Simulation summary

Calculations on the (101) facet of Ir4Sc2Mg2B [I4/mmm, No. 139] (thickness t = 14.0 Å) with r2SCAN meta-GGA yield a calculated band gap of 0.00 eV.

Calculations on CdAg2Cs2Cl6 [R-3m, No. 166] with HSE06 hybrid DFT yield a calculated band gap of 3.25 eV.

Calculations on ordered Bi2TeO8ICl [Cc, No. 9] with HSE06 hybrid DFT yield a calculated band gap of 4.34 eV.

With HSE06 hybrid DFT, we obtain for SnPbO3 [C2/m, No. 12] (remark: doubtful: the k-points may have missed a band edge, or a crossing of bands) a calculated band gap of 3.06 eV. In the lab, SnPbO3 (Fd-3m) shows a band gap of 2.8 eV (powder, UV-vis diffuse reflectance).

With HSE06 hybrid DFT, we obtain for AgKF4 [I4/mcm, No. 140] a calculated band gap of 3.86 eV.

With HSE06 hybrid DFT, we obtain for ordered Mg0.125Cd0.25Zn0.625Se [P3m1, No. 156] a calculated band gap of 2.00 eV.

Calculations on Al2BeGeN4 [Pmn21, No. 31] with HSE06 hybrid DFT yield a calculated band gap of 5.23 eV.

With MVS, we obtain for ScB4N5 [I-4] a calculated band gap of 4.13 eV.

Calculations on BiSbSe2Te [P21/m, No. 11] with sX-LDA yield a calculated band gap of 0.64 eV. Experimentally, BiSbSe2Te (alloy, R-3m) has a band gap of 0.16 eV (300 K, onset of infrared transmittance).

Calculations on GdKCs2F6 [I4/m, No. 87] with r2SCAN meta-GGA yield a calculated band gap of 6.32 eV.

Calculations on Ge2SiAs2 [C2/m, No. 12] with r²SCAN0 yield a calculated band gap of 2.22 eV.

Calculations on Ni2PdWGe2 [P4mm, No. 99] with HSE06 hybrid DFT yield a calculated band gap of 0.00 eV.

Calculations on Sc3AsTe3 [I4132, No. 214] with r2SCAN meta-GGA yield a calculated band gap of 0.00 eV.

Calculations on Mo2B3 [Cmcm, No. 63] with r2SCAN meta-GGA yield a calculated band gap of 0.00 eV.

With r2SCAN meta-GGA, we obtain for Al2Ga4Zn [P21/m, No. 11] a calculated band gap of 0.00 eV.

Calculations on Ba7Tl3O2 [Cmmm] with r2SCAN meta-GGA yield a calculated band gap of 0.00 eV.

Calculations on AlTl2H5 [P4/mmm, No. 123] with GW (G0W0 from r²SCAN) yield a calculated band gap of 2.19 eV.

Calculations on pyrite-type RuTe2 with HSE06 hybrid DFT yield a calculated band gap of 0.74 eV. In experiments on it, the band gap is 0.39 eV (single crystal, optical absorption).

With r²SCAN+rVV10, we obtain for alpha-MoCs2O4 [Pnma, No. 62] a calculated band gap of 5.07 eV.

With r2SCAN meta-GGA, we obtain for AuSbN2 [I-42d, No. 122] a calculated band gap of 0.00 eV.

Calculations on sinoite (Si2ON2) with HSE06 hybrid DFT yield a calculated band gap of 6.63 eV.

With r2SCAN meta-GGA, we obtain for MgAu2In [Fm-3m] a calculated band gap of 0.00 eV.

Calculations on InZn2Sb2 [I4/mmm, No. 139] ((110) in-plane biaxial strain of -1.2%) with LDA (VWN) yield a calculated band gap of 0.00 eV.

With TASK, we obtain for Ba3Bi2Sb4 [C2/c] a calculated band gap of 0.00 eV.

With HSE06 hybrid DFT, we obtain for B2 CuPd [Pm-3m, No. 221] (at a pressure of 8 GPa) a calculated band gap of 0.00 eV. In experiments on CuPd (Pm-3m) at ambient pressure, the band gap is 0 eV (metallic, no gap).

Calculations on Cd5ZnMgTe7 [Cm, No. 8] (at a pressure of 3 GPa) with HSE06 hybrid DFT yield a calculated band gap of 2.00 eV.

Calculations on PdSe2 [Pa-3, No. 205] with HSE06 hybrid DFT yield a calculated band gap of 0.00 eV. When PdSe2 (orthorhombic, Pbca) is measured, the band gap is 0.4 eV (polycrystal, thermal gap, p-type).

Calculations on monoclinic Mo2FeBi3O12 with PBE0 yield a calculated band gap of 4.38 eV.

Calculations on Ga4Ir3MgSr2 [P-4m2, No. 115] with r2SCAN meta-GGA yield a calculated band gap of 0.00 eV.

With HSE06 hybrid DFT, we obtain for Al12CuLi8Na3O24 [P-3m1, No. 164] a calculated band gap of 4.91 eV.

Calculations on In5Ta5O4CN2F20 [Cm, No. 8] with HSE06 hybrid DFT yield a calculated band gap of 4.11 eV.

Calculations on rock-salt MgS [Fm-3m] with WC yield a calculated band gap of 2.76 eV.